Computed values

We ran HSE on rhombohedral HfSiC2 in R3m (under uniaxial strain of +2.25% in the [0001] direction, other dimensions fixed) and found that its theoretical smallest valence-to-conduction band gap at the same k-point is 1.625 eV and its median energy of optical transitions is 5.403 eV. We ran r2SCAN+rVV10 with HSE06 band edges on a cubic BaSe (100)/cubic GaSb (110) stack and found that its ΔEv (film relative to the substrate) is -1.37 eV and its ΔEc (film relative to the substrate) is 0.685 eV. We ran r2SCAN+rVV10 on Dy6NiCl10 in P-1 and found that its average Bader volume of Dy is 17.0 Å^3, its average Bader volume of Ni is 27.7 Å^3 and its average Bader volume of Cl is 31.5 Å^3. When cubic WMnRuAl in F-43m is calculated with DFT-LDA, the lowest ω_opt(Γ) (< 0 if imaginary) is 165.9 cm⁻¹. We ran r²SCAN on AgZnPS4 in Pna21 and found that its heat capacity per unit mass at constant volume and 298 K is 0.459 J/(g K). When monoclinic Ca2LaTaO6 in C2/m (+3.38% [100]/[010] shear strain) is calculated with HSE06+BSE (remark: doubtful), the lowest direct exciton binding energy is 0.590 eV and the refractive index at λ = 589 nm from the Bethe–Salpeter equation is 2.173. We ran r2SCAN+rVV10 on orthorhombic Ba6Ag2Zn in Fmmm and found that its 450 nm reflectance is 40 %, its 550 nm reflectance is 49 %, its 633 nm reflectance is 56 % and its 650 nm reflectance is 58 %. We ran r²SCAN on tetragonal YNi2Ga2 in P4/nmm and found that its principal component of the electric field gradient at the yttrium site is 3.27 ×10²¹ V/m² and its (Vxx − Vyy)/Vzz at the Y site is 0.00. We ran GGA-PBEsol on SrBaO4 in C2 (on the lattice of SrCaO4) and found that its theoretical smallest valence-to-conduction band gap at the same k-point is 3.218 eV. We ran r²SCAN on cubic AuInCr4S8 in F-43m and found that its magnetic moment per atom is 0.86 μB/atom. When triclinic La7Ta3W4O30 in P-1 is calculated with r²SCAN, the B0 is 127 GPa. We ran r2SCAN+rVV10 on monoclinic KLiPaSe3 in P2_1/m and found that its energy above the ground-state hull is 17 meV/atom, its cohesive energy per atom is 4.50 eV/atom, its density is 4.96 g/cm3 and its formation energy E_f calculated with spin–orbit coupling (SOC) is -1.581 eV/atom. We ran HSE on tetragonal ScHfAg4 in P4/mmm and found that its E_form is -0.15 eV/atom. We ran r²SCAN on triclinic K2SrTh2Mo6O24 in P-1 and found that its V/N is 14.3 Å^3/atom. In experiments on it, the volume is 14.57 Å³/atom (293 K, diffraction). When monoclinic Sr5InS6 in C2/m is calculated with HSE, the theoretical E_gap is 0.74 eV. When Si on Al's site in alpha-Al2O3 in R-3c (in the growth that favours it most) is calculated with r2SCAN with HSE06 band edges, the E_f(q = +1, EF = E_VBM) is -3.33 eV and the E_f(q = -1, EF = E_VBM) is 11.39 eV. We ran r²SCAN on the ThCr2Si2-type BaCo2As2 (101) surface in I4/mmm (top layer As, then Co) and found that its work function φ is 4.11 eV. We ran GGA-PBEsol on rhombohedral ordered In0.2Ga0.6Al0.2Sb in R3m ((0001) biaxial strain, ε = -1%) and found that its strain energy per atom is 2.043 meV/atom and its average in-plane stress (σxx + σyy)/2 (tensile > 0) is -1.113 GPa. We ran HSE on monoclinic Na2BiSbS4 in P2/m and found that its theoretical E_gap is 1.66 eV. When tetragonal Sr3Mg4La in P4/mmm (cell parameters taken from Ba3Mg4La) is calculated with GGA-PBEsol, the D(E) averaged from about 0.2 eV below to about 0.2 eV above EF is 1.050 states/eV per atom. When tetragonal CaCo4P2 in P4_2/mnm is calculated with r²SCAN, the 450 nm reflectance is 52 %, the 550 nm reflectance is 52 %, the 633 nm reflectance is 57 % and the 650 nm reflectance is 58 %. When orthorhombic Pr2Rh2Cu in Cmce is calculated with r²SCAN, the V/N is 20.9 Å^3/atom. We ran r²SCAN on K3MnH5 in I4/mcm and found that its closest Mn–H contact distance is 1.76 angstrom and its closest K–H contact distance is 2.71 angstrom. When holes in Al2SbP in P-4m2 is calculated with HSE06+SOC, the thermopower S with 1e+18 carriers/cm³ at 900 K is 617 μV/K, the thermopower S with 1e+19 carriers/cm³ at 900 K is 429 μV/K, the thermopower S with 1e+20 carriers/cm³ at 900 K is 258 μV/K and the thermopower S with 1e+21 carriers/cm³ at 900 K is 135 μV/K.